formula; space group; system; experimental value; theory; remark; result
CuPd2O5; C2/c, #15; -; -; HSE06; -; largest absolute integrated magnetization in any Cu atomic sphere 0.70 μB
La3Al2Si2; Immm, #71; -; -; r²SCAN; -; "distance between the nearest aluminum and silicon atoms 2.50 Å; distance between the nearest lanthanum and silicon atoms 3.21 Å; distance between the nearest lanthanum and aluminum atoms 3.25 Å"
UO3; Cmcm; -; UO3 (P21): band gap = 2.17 eV (experimental value quoted from Idriss); HSE06; -; calculated min. direct gap 3.66 eV
Ta2WRh9; P4/mmm, #123; -; -; r²SCAN; -; "ε″ (interband, 3 eV) 37; ε″ (interband, 5 eV) 10"
orthorhombic germanium monosulfide; -; S vacancy (V_{S}); -; r2SCAN+rVV10 with HSE06 band edges; further charges may be stable; "ε(−/2−) − Ev 1.16 eV; Ec − ε(−/2−) 0.53 eV"
YVMnGe2; I-4m2, #119; -; -; r²SCAN; -; "reflectivity for light of wavelength 450 nm 44 %; reflectivity for light of wavelength 550 nm 50 %; reflectivity for light of wavelength 633 nm 47 %; reflectivity for light of wavelength 650 nm 48 %"
KNa3Zn2Ge2; Pm; -; -; r²SCAN; -; "plasma frequency 0.20 eV; Fermi-surface rms average of vF 1.70 ×10⁵ m/s; lowest plasma frequency ωp 0.12 eV; largest intraband plasma frequency 0.25 eV"
NiRhF6; R-3, #148; -2.4% biaxial strain in the (0001) plane; -; HSE06; -; net spin moment 0.38 Bohr magnetons per atom
VPd14Zn; P4/mmm, #123; -; -; r²SCAN; -; vanadium site moment 1.58 μB
TaNb; Fd-3m, #227; -; -; AM05; -; E_form 0.00 eV atom⁻¹
Cs3Ag2Cl3IBr; I-4m2, #119; -; -; B1WC; -; calculated minimum direct band gap 3.665 eV
thallium metaphosphate (TlPO3); P2_1/c, #14; -; -; r²SCAN; -; "largest phonon frequency in the Brillouin zone 1296 cm⁻¹; maximum longitudinal phonon frequency at the Gamma point 1295 cm⁻¹; first moment of the normalized phonon density of states 429 cm⁻¹; Debye temp. (from avg. phonon frequency) 823 K; maximum phonon gap 92 cm⁻¹; zero-point energy (ZPE) 79.8 meV atom⁻¹"